Simulation summary

According to r²SCAN, Sr3CaPd (Pm-3m) has a net moment of 0.00 μB per atom.
At the PBEsol level, HfSnS4 (I-4) shows a bulk modulus of 11 GPa.
At the PBE level, Hf3NiSi4 (Pm, No. 6) (under biaxial strain of +2.25% in the (010) plane) shows a volume of 16.7 Å³ per atom.
At the r²SCAN level, BaRu2P2 (I4/mmm) shows a computed band gap of 0.00 eV.
According to the spins' linear response (PBE+U, then classical Monte Carlo), Eu3Cu2P2N (R-3m, No. 166) (transition: Curie) has a Curie temperature by linear response of 128 K.
At the PBE level, Li2YAu4 (I4/mmm, No. 139) shows an energy of formation of -0.67 eV per atom.
According to r²SCAN, Ba2Be4Al2O9 (P3, No. 143) has an energy of formation of -3.03 eV per atom.
At the r²SCAN with the coupling to phonons level, Th2RhAu (P21/m) shows a Sommerfeld coefficient γ in r2SCAN of 11.27 mJ/(mol K²).
At the r²SCAN level, TaV2B4S (P-6m2, No. 187) shows a density of 7.76 g/cm³, an energy above competing phases of 110 meV/atom, a cohesive energy of 6.44 eV/atom and a states at Fermi level of 0.48 per eV per atom.
According to HSE06, Heusler Li2CaSn has a computed band gap of 0.06 eV.
At the PBEsol rigid separation level, the TiN gate on 2.9 nm of HfO2 over 0.4 nm of interfacial SiO2 (1 Al and 1 Y in the atomic plane of the cap, 1 Pt in that of the contact) shows a work of separation of 7.25 J/m².
At the PBE level, Cs4RbGdTe4 (I222, No. 23) shows an energy of formation of -1.16 eV per atom.
According to WC, wurtzite AlN (P63mc) (+2.4% biaxial strain in the (0001) plane) has a volume of 10.9 Å³ per atom. In the lab, unstrained AlN (P63mc) shows a volume of 10.43 Å³/atom (diffraction).
At the r²SCAN+rVV10 level, ZrCuSiP (P4/nmm, No. 129) shows a share of sunlight that a flat surface absorbs of 49 %, a plasmonic quality −ε1/ε2 at 633 nm of 0.00 and a reflectance at 633 nm of 50 %.
At the r²SCAN level, TiTe2O6 (P21/c) shows a density of 5.60 g/cm³ and a cohesive energy of 4.64 eV/atom.
According to HSE06, Sr3Sc2O5Cl2 (I4/mmm, No. 139) has a computed band gap of 5.78 eV.
According to r²SCAN, CaRuSi (P4/nmm) has a density of 4.68 g/cm³, a cohesive energy of 5.07 eV/atom and a states at Fermi level of 0.32 per eV per atom.
At the r²SCAN+rVV10 level, Ag2PtBr4 (Cmce) shows a computed band gap of 1.52 eV.
At the PBEsol level, YAuSiH (P-3m1, No. 164) shows a resistivity at 300 K of a square wire 8 nm wide of 43.1 μΩ cm.
According to PBE+D3(BJ), a sheet of GaSe (P-6m2) (4 layers) has a cleavage energy of 0.30 J/m².
According to BLYP, InBP2 (P-4m2, No. 115) has a volume of 19.5 Å³ per atom.
At the HSE06+D3 level, TlAlSe2 (I-4m2, No. 119) shows a net moment of 0.00 μB per atom.
At the r²SCAN+rVV10 level, NaLi3Zn2I8 (R-3m, No. 166) shows an energy of formation of -1.05 eV per atom.
At the PBE level, MnHfTa2O6 (P1) shows a volume of 11.8 Å³ per atom.